First-principles data

Pm-3m HoHg(100) on P4/nmm BaHfN2(001) by r2SCAN+rVV10 with HSE06 band edges (remark: this method failed a lab check: a barrier's change between two metals on one substrate; 4f levels left out) -> electron Schottky barrier 0.01 eV, hole Schottky barrier 2.13 eV
trigonal Li₂SnN₂ (space group No. 164) by PBEsol+U -> volume per atom 10.0 Å³ per atom
rhombohedral SnGe₄Te₄Se (space group No. 160), temperature: 600, bands: hse06, carriers: holes, doping: 19 by r2SCAN's bands fitted to HSE06's (with spin-orbit coupling) -> SOC-included HSE06 gap of the input bands 0.53 eV
orthorhombic calcium manganite (CaMnO₃) (space group No. 63) by r2SCAN+U shifted to the HSE06 gap -> long-wavelength index of refraction 2.60, electronic part of the relative permittivity (εel) 6.74, refractive index n (λ = 589 nm) 2.95, birefringence in the long-wavelength limit 0.088, birefringence at a wavelength of 589 nm 0.204, E_onset (direct absorption, α = 1/μm) 2.47 eV
cubic Si₅P₆H₁₄ (space group No. 199) by r²SCAN -> ε_elec from r2SCAN 1.48
orthorhombic NH₄Sn(HPO₄)F (space group No. 62) by r2SCAN+rVV10 -> electron effective mass along a 0.30 m₀, b-axis electron effective mass 0.96 m₀, electron m* (∥ c) 45 m₀
NiCu3 (space group Pmmm), (012) surface, ending in NiCu3 over NiCu3 by r²SCAN -> E_vac − EF 4.94 eV
CrCo4Al5 (space group P4/mmm) by r²SCAN -> ρλ product along the least favorable axis 46.4 ×10⁻¹⁶ Ω m²
TaV2P (space group Cmcm) by r²SCAN -> bandgap calculated with spin–orbit coupling (SOC) 0.00 eV
zircon-type yttrium chromate(V) by vdW-DF-cx -> a 7.121 angstrom, lattice constant c 6.238 angstrom; vs measured: a = 7.089, c = 6.281 Å (zircon, 300 K, powder XRD)
monoclinic Pt₂Zn₃ (space group No. 12) by r²SCAN -> CIE 1976 lightness 78, redness (a*) -1, b* (CIELAB color) 5, C* (CIELAB color) 5
Ni5RhCu2 (space group Immm) by r²SCAN -> μ_0M_s 0.51 T, spin polarization of the density of states at the Fermi level -63 %
Pbam PbZrO₃(011)/P3̄m1 PtS₂(0001) by r2SCAN+rVV10 -> interfacial work of separation 0.32 J/m², smallest cross-interface atomic separation 2.55 angstrom, interfacial dipole shift -0.31 eV
Im3̄m Mo(110)/P4₂/nmc ZrO₂(100) by r2SCAN+rVV10 (remark: this method failed a lab check: work of separation) -> interfacial work of separation 1.96 J/m²
(010) orthorhombic Ca₃Ga₂As₄ surface (space group No. 58), Ca-terminated, with As beneath, from the bulk band edges by r²SCAN -> surface IP 2.92 eV
orthorhombic Fe₃Pt (space group No. 47) by r²SCAN -> small-sphere absorption in water over the 400–700 nm range 14 μm²/μm³, small-sphere absorption in water over the 700–1350 nm range 5.1 μm²/μm³